r²SCAN with spin–orbit coupling run on K1 La1 O3 Pd1 (#12) (remark: The undoped crystal's own electrons and holes change the coefficient by 10 μV/K or more up to 10¹⁹ per cm³ at 600 K and up to 10²⁰ at 900 K, and the second set's often at heavier doping and lower temperature too. Those values, of which some even have their sign reversed, hang on the gap, and on giving electrons and holes the same relaxation time. r2SCAN usually makes a gap too narrow. HSE06 gives these bands a gap of 2.19 eV) finished: intrinsic Seebeck coefficient along the direction of highest electrical conductivity at 600 K = -501 μV/K, intrinsic Seebeck coefficient along the direction of highest electrical conductivity at 900 K = -360 μV/K, undoped Seebeck coefficient along the second-best conducting direction at 600 K = -600 μV/K, undoped Seebeck coefficient along the second-best conducting direction at 900 K = -412 μV/K, intrinsic S at T = 600 K along the principal axis with the smallest σ = 382 μV/K, intrinsic S at T = 900 K along the principal axis with the smallest σ = 157 μV/K
PET-OMat-S (machine-learned potential) run on Ag1 Au1 Na2 Se2 (#187) finished: softest optical mode frequency at q = 0 (negative if unstable) = 17.99 1/cm
r²SCAN+U shifted to the HSE06 gap run on F7 Li4 Mn1 (#2) finished: refractive index n at 28° from [010] (λ = 589 nm) = 1.43, refractive index at 55° from [001] at a wavelength of 589 nm = 1.48, principal refractive index at 589 nm (18° from a) = 1.51
r2SCAN meta-GGA run on Au1 Ba2 In4 Pt1 (#38) finished: shear elastic modulus = 21.0 GPa, E = 55.0 GPa, negative ratio of transverse to axial strain = 0.31, density = 8.35 g cm⁻³, bulk modulus B = 45.2 GPa, universal anisotropy index A^U = 0.82
r2SCAN meta-GGA run on Al1 Mg1 Pd2 (#123) finished: η of the EFG at Al = 0.00, size of the Al NMR quadrupolar coupling CQ = 2.40 MHz, frequency of the uppermost Al NQR line = 0.721 MHz
r2SCAN meta-GGA run on spinel MgV2O4, ε_[001] = +1.6%, uniaxial (remark: not the ground state) finished: average DOS within approximately ±0.4 eV of the Fermi level = 0.502 states/eV per atom, spin polarization P close to the Fermi level = 99.63 %, max. atomic spin moment ms = 1.647 μB, strain-induced change in total energy = 0.509 meV/atom, σ (uniaxial, tension positive) = 1.115 GPa [experimental value: MgV2O4 (Fd-3m): ordered moment 0.47 μB (for V, the component along c, at a low temperature, by neutron diffraction, on a single crystal)]
r2SCAN meta-GGA run on YNi4Si (Cmmm) finished: phonon free energy Fph(50 K) = 38 meV/atom, phonon free energy Fph(100 K) = 35 meV/atom, phonon free energy Fph(200 K) = 21 meV/atom, phonon free energy Fph(298 K) = -4 meV/atom, phonon free energy Fph(600 K) = -122 meV/atom, phonon free energy Fph(1000 K) = -337 meV/atom
r2SCAN meta-GGA run on B2 Fe1 Ta1 (#62) finished: Fermi-level density of states g(EF) in the presence of SOC = 0.19 per eV per atom, E_coh with spin-orbit coupling = 6.72 eV/atom
r2SCAN meta-GGA run on O6 Rh3 Sc1 (#65) finished: principal EFG component Vzz at the Sc site = 7.45 ×10²¹ V/m², η of the EFG at Sc = 0.11, size of the Sc NMR quadrupolar coupling CQ = 39.6 MHz, frequency of the uppermost Sc NQR line = 8.48 MHz
r2SCAN meta-GGA run on CrPdPt4 (Pmmm) finished: Fermi-level density of states g(EF) in the presence of SOC = 1.27 per eV per atom
HSE06 with spin–orbit coupling run on GaAs/In0.0625Al0.9375As0.75P0.25, coherently strained to (001)-oriented GaAs finished: CBO (second layer relative to the first layer) = 0.036 eV, VBO (first layer relative to the second layer) = 0.625 eV, calculated band gap Eg of the first layer = 1.304 eV, calculated band gap Eg of the second layer = 1.965 eV
strained cells' stresses (r²SCAN+U) run on Ga1 Na1 O8 W2 (#15), temperature: 900, bands: hse06, carriers: electrons, doping: 19 finished: longitudinal elastic stiffness given to AMSET = 206 GPa
r2SCAN meta-GGA run on MoPt3 (Pm-3m) finished: net magnetic moment μ = 0.5 μB per atom
r2SCAN meta-GGA run on Ca1 Co1 Ge3 (#223) finished: density = 6.19 g cm⁻³, cohesive energy Ec = 4.02 eV/atom, density of states at the Fermi level = 0.289 per eV per atom
r2SCAN meta-GGA run on Co4 P2 Sc1 (#136) finished: heat of formation = -0.7 eV/atom
r²SCAN+rVV10 run on CuPtCl6 (C2/m) finished: electron effective mass along a direction 13° from [101] = 9.2 m₀, electron effective mass along [010] = 22 m₀
HSE06 hybrid DFT run on cubic ruthenium diselenide, N on the Se site finished: (3+/2+) thermodynamic transition level above the valence band edge = 0.35 eV, (3+/2+) thermodynamic transition level below the conduction band edge = 0.91 eV, (2+/+) thermodynamic transition level above the valence band edge = 0.62 eV, (2+/+) thermodynamic transition level below the conduction band edge = 0.64 eV, (+/0) thermodynamic transition level above the valence band edge = 0.71 eV, (+/0) thermodynamic transition level below the conduction band edge = 0.55 eV
r²SCAN+rVV10 run on WN(10-12) grown on MoN(10-10) finished: shortest nearest-neighbour distance across the interface = 1.88 Å
r2SCAN meta-GGA run on Al3 Ca1 Ge2 Mg2 Pt1 (#38) finished: R at λ = 450 nm = 54 %, R at λ = 550 nm = 56 %, R at λ = 633 nm = 54 %, R at λ = 650 nm = 53 %
r2SCAN meta-GGA run on Be1 C2 Gd1 (#135) finished: density = 7.13 g cm⁻³, formation energy ΔEcp relative to the most competing phases = 153 meV/atom, cohesive energy Ec = 5.94 eV/atom, density of states at the Fermi level = 0.23 per eV per atom
GGA-PBEsol run on Cs1 Ga1 Hg2 Te4 (#23) finished: bulk modulus B0 = 14 GPa
GGA-PBEsol run on Hf1 O6 Sr2 Zr1 (#83) finished: me* = 0.50 m₀
r2SCAN meta-GGA run on NdIrGe2 (Immm) finished: Nd 5d electron count per atom (filled states) = 2.2, occupied Nd 5d band centre relative to EF = -2.72 eV, Ir 5d electron count per atom (filled states) = 8.0, occupied Ir 5d band centre relative to EF = -2.92 eV, Ge 4s electron count per atom (filled states) = 1.4, occupied Ge 4s band centre relative to EF = -8.80 eV
r²SCAN+rVV10 run on Ge1 Na2 Se3 (#14) finished: energy above the hull (EAH) = 0.0 meV/atom, cohesive energy Ec = 3.30 eV/atom, density = 3.80 g cm⁻³ [experimental value: Ge1 Na2 Se3 (monoclinic, second modification): density 3.72 g/cm³ (X-ray density)]